We ran PBEsol+DMFT on Te6Ti2Zr (No. 162) and found that its electronic heat capacity coefficient γ is 9.774 mJ/(mol K²).
We ran DFT-r2SCAN on GeNi6Zn5 (No. 71) and found that its energy above hull is 0.0 meV/atom, its cohesive energy is 3.52 eV/atom, its states at Fermi level is 0.38 per eV per atom, its unenhanced Sommerfeld coefficient is 10.7 mJ/(mol K²) and its density is 8.92 g/cm³.
We ran r2SCAN+rVV10 on amorphous In20.6Sn9.6Si6.6O63.2 (remark: a learned potential made the glass) and found that its vibrational entropy at 300 K is 2.42 k_B per atom and its zero-point energy is 71.2 meV/atom.
We ran DFT-r2SCAN on BaV6Se8 (R-3) and found that its energy above hull is 123 meV/atom, its cohesive energy is 4.46 eV/atom, its states at Fermi level is 0.59 per eV per atom, its unenhanced Sommerfeld coefficient is 21.0 mJ/(mol K²) and its density is 5.40 g/cm³.
When C2Nb4SSb (No. 187) is calculated with DFT-r2SCAN, the energy above hull is 39 meV/atom, the cohesive energy is 6.52 eV/atom, the states at Fermi level is 0.45 per eV per atom, the unenhanced Sommerfeld coefficient is 8.48 mJ/(mol K²), the density is 7.69 g/cm³ and the formation energy with spin-orbit coupling is -0.712 eV/atom.
When AgBaMnP (No. 129) is calculated with DFT-r2SCAN, the energy above hull is 70 meV/atom, the cohesive energy is 3.58 eV/atom, the states at Fermi level is 0.32 per eV per atom, the unenhanced Sommerfeld coefficient is 3.04 mJ/(mol K²) and the density is 5.75 g/cm³.
When CuNTi2 (No. 194) is calculated with r2SCAN, harmonic, at constant volume, the harmonic heat capacity at 298 K by r2SCAN is 81.6 J/(mol K).
When Ga4Sr3Zn2 (No. 187) is calculated with DFT-r2SCAN, the energy above hull is 17 meV/atom, the cohesive energy is 2.66 eV/atom, the states at Fermi level is 0.54 per eV per atom, the unenhanced Sommerfeld coefficient is 11.34 mJ/(mol K²) and the density is 4.84 g/cm³.
When InN2Y (No. 141) is calculated with DFT-PBEsol, the heat capacity at constant pressure at 300 K is 85.28 J/(mol K), the entropy at 298.15 K is 94.24 J/(mol K) and the long-wavelength refractive index (mean over directions) is 3.063.
We ran DFT-r2SCAN on GaPt2Sc (No. 139) and found that its energy above hull is 69 meV/atom, its cohesive energy is 5.60 eV/atom, its states at Fermi level is 0.18 per eV per atom, its unenhanced Sommerfeld coefficient is 1.68 mJ/(mol K²), its density is 13.26 g/cm³ and its formation energy with spin-orbit coupling is -1.019 eV/atom.
We ran DFT-r2SCAN on Ge4Mg3Pt4 (No. 71) and found that its energy above hull is 67 meV/atom, its cohesive energy is 4.52 eV/atom, its states at Fermi level is 0.29 per eV per atom, its unenhanced Sommerfeld coefficient is 7.6 mJ/(mol K²), its density is 9.98 g/cm³ and its formation energy with spin-orbit coupling is -0.551 eV/atom.
We ran DFT-r2SCAN on YInO3 (P63cm) and found that its volume at 300 K is 14.14 Å³/atom, its density at 300 K is 5.91 g/cm³, its static bulk modulus is 158 GPa, its bulk modulus at 0 K is 155 GPa, its bulk modulus at 300 K is 153 GPa and its heat capacity at constant pressure at 300 K is 101.5 J/(mol K). As measured, it has a volume of 13.86 Å³/atom (diffraction).